Computed values

At the r²SCAN level, the (11-1) surface of Sn2OF5 [C2/m] (ending in F over F, F, Sn and F, from the bulk band edges) shows a surface electron affinity of 6.60 eV.

According to r²SCAN, the orthorhombic Bi2SiO5(110) surface [Cmc2_1] (Bi-terminated, with O beneath, from the bulk band edges) has a surface electron affinity of 1.77 eV.

At the r²SCAN+U level, the (10-1) surface of Na4CoO4 [P-1] (ending in Na over NaO, from the bulk band edges) shows a surface electron affinity of 2.29 eV.

According to LDA, a sheet of SnGeS3 has an electron affinity of 3.72 eV.

According to r²SCAN+rVV10, the (210) surface of rock-salt NaBr [Fm-3m] (ending in half a plane of NaBr over NaBr, from the bulk band edges) has a surface electron affinity of 1.64 eV. Experiment gives NaBr (Fm-3m) a surface electron affinity of 0.4 eV (experimental parameter quoted from the review by Poole et al.).

At the r²SCAN+rVV10 level, the BaAl2Se4(100) surface [P4/nbm] (terminated by 2 Se, with BaAl2 beneath, from the bulk band edges) shows a surface electron affinity of 2.89 eV.

At the r²SCAN level, the SrMgP3O2N5(10-1) surface [P2_1/c] (P-terminated, with 2 N, O, SrMgN, P2O, 2 N, 2 N, P2O, SrMgN, O, 2 N, P, P, 2 N, O, SrMgN and P2O beneath, from the bulk band edges) shows a surface electron affinity of 0.99 eV.

According to r²SCAN, the BaCaO2(101) surface [Pnma] (Ba-terminated, with O and Ba beneath, from the bulk band edges) has a surface electron affinity of -0.74 eV.

According to r²SCAN+SOC, the BaAlSiF(100) surface [P4/nmm] (t_film = 12.6 Å) has a surface electron affinity of 3.16 eV.

According to r²SCAN+rVV10, the Ba4HfAs4(100) surface [P4_2/nmc] (terminated by Ba (out of BaAs), with As (out of BaAs) and Ba2HfAs2 beneath, from the bulk band edges) has a surface electron affinity of 1.92 eV.

At the r²SCAN+rVV10 level, an isolated sheet of MnAs2F12 [P-1] (layer count 1) shows a surface electron affinity of 5.22 eV.

According to r²SCAN+rVV10, the BS2(100) surface [P2_1/c] (S-terminated, with 2 S beneath, from the bulk band edges) has a surface electron affinity of 3.42 eV.